DFT results

HSE06 predicts that La6CmO12 [R-3, rhombohedral] has a theoretical minimum direct energy gap of 1.81 eV and a theoretical Eg^SOC of 1.83 eV.

HSE06 gives Pr2Mo4O15 [P-1, triclinic] (remark: 4f levels left out) a theoretical minimum direct energy gap of 4.44 eV.

r²SCAN+rVV10 predicts that C20H22Br2I2N8O4S2 [P-1] has a theoretical minimum direct energy gap of 2.49 eV and a theoretical Eg^SOC of 2.25 eV.

r²SCAN gives Sr6Si2O [P21/c] a theoretical minimum direct energy gap of 0.44 eV.

When Bi2Mo2O9 (P21/c) is measured, the optical gap is 2.7 eV (direct transition assumed, diffuse reflectance Tauc plot). revPBE+D3 gives Bi2Mo2O9 [P2_1/c, monoclinic] (remark: D3 may have made this false) a theoretical minimum direct energy gap of 2.71 eV.

HSE06 gives C2H10MgN8O4 [P21/c] a theoretical minimum direct energy gap of 6.71 eV and a theoretical Eg^SOC of 6.70 eV.

GW (G₀W₀@r²SCAN) predicts that Ca2Ga2O5 [Ima2, orthorhombic] has a theoretical minimum direct energy gap of 4.79 eV, a quasi-particle pole strength at the valence band top of 0.79, a quasiparticle renormalization factor Z at the CBM of 0.84, a theoretical Eg^SOC of 4.79 eV and a theoretical smallest direct gap including spin–orbit coupling (SOC) of 4.79 eV.

HSE06 predicts that (Cl2)(AsF6) [C2/m, monoclinic] has a theoretical minimum direct energy gap of 1.65 eV and a theoretical Eg^SOC of 1.59 eV.

r²SCAN+rVV10 predicts that BaCaSn2Cl8 [P-1, triclinic] has a theoretical minimum direct energy gap of 3.85 eV and a theoretical Eg^SOC of 3.61 eV.

HSE06 predicts that SrCe2ZnN4 [Cmcm, orthorhombic] has a theoretical minimum direct energy gap of 2.49 eV and a theoretical Eg^SOC of 2.21 eV.

HSE06 predicts that Ca2Sn2Se5 [Cmc2_1, orthorhombic] has a theoretical minimum direct energy gap of 0.91 eV, a theoretical Eg^SOC of 0.43 eV and a theoretical smallest direct gap including spin–orbit coupling (SOC) of 0.89 eV.

HSE06 gives Ba2V3F10 [C2/m] a theoretical minimum direct energy gap of 3.97 eV.

As measured, LaCrO3 (Pnma) has a band gap of 3.21 eV (powder). As measured, LaCrO3 (orthorhombic, Pnma) has an optical gap of 3.4 eV (optical measurement). GW (G₀W₀@r²SCAN) gives LaCrO3 [R-3c] a theoretical minimum direct energy gap of 3.85 eV, a theoretical Eg^SOC of 3.74 eV, a quasi-particle pole strength at the valence band top of 0.72 and a quasiparticle renormalization factor Z at the CBM of 0.73.

When In2O3 (Ia-3) is measured, the optical gap is 3.75 eV (direct, undoped). When In2O3 (cubic, Ia-3) is measured, the band gap is 2.8 eV (direct). HSE06 gives In2O3 [R-3] a theoretical minimum direct energy gap of 2.58 eV and a theoretical Eg^SOC of 2.54 eV.

HSE06 gives Cs2PbICl3 [I4mm] a theoretical minimum direct energy gap of 3.26 eV, a theoretical Eg^SOC of 2.35 eV and a theoretical smallest direct gap including spin–orbit coupling (SOC) of 2.35 eV.

HSE06 predicts that Na3PdCr2Se6 [C2/m, monoclinic] has a theoretical minimum direct energy gap of 0.84 eV.

As measured, LiTaO3 (R3c) has a smallest direct gap of 4.9 eV (298 K). HSE06 gives ferroelectric LiTaO3 [R3c] a theoretical minimum direct energy gap of 5.46 eV.

In the lab, RbSc(SeO3)2 (P63mc) shows an optical gap of 4.9 eV (298 K, UV-vis diffuse reflectance). LAK gives RbSc(SeO3)2 [P63mc] (on the r2SCAN structure) a theoretical minimum direct energy gap of 4.81 eV.

HSE06 gives Ag5CoF8 [I-4] a theoretical minimum direct energy gap of 1.44 eV.

Measurements on CdSnP2 (I-42d) find a band gap of 1.17 eV, a band gap of 1.23 eV (77 K, direct, A transition, photoluminescence) and a density of 4.86 g/cm³ (chalcopyrite, from lattice constants). r²SCANh gives chalcopyrite CdSnP2 [I-42d] a theoretical minimum direct energy gap of 1.28 eV, a theoretical Eg^SOC of 1.28 eV, a calculated density of 4.80 g/cm^3 and a formation energy with respect to competing phases of -27 meV atom⁻¹.

HSE06 predicts that C10H10V [P21/c] has a theoretical minimum direct energy gap of 3.81 eV.

HSE06 gives BiMgZnInO6 [R3, rhombohedral] a theoretical minimum direct energy gap of 2.32 eV and a theoretical Eg^SOC of 2.19 eV.

HSE06 gives Dy3O4Br [Cmcm] (remark: 4f levels left out) a theoretical minimum direct energy gap of 5.67 eV.

HSE06 gives Ba3Ce2O6 [C2/m, monoclinic] a theoretical minimum direct energy gap of 1.15 eV.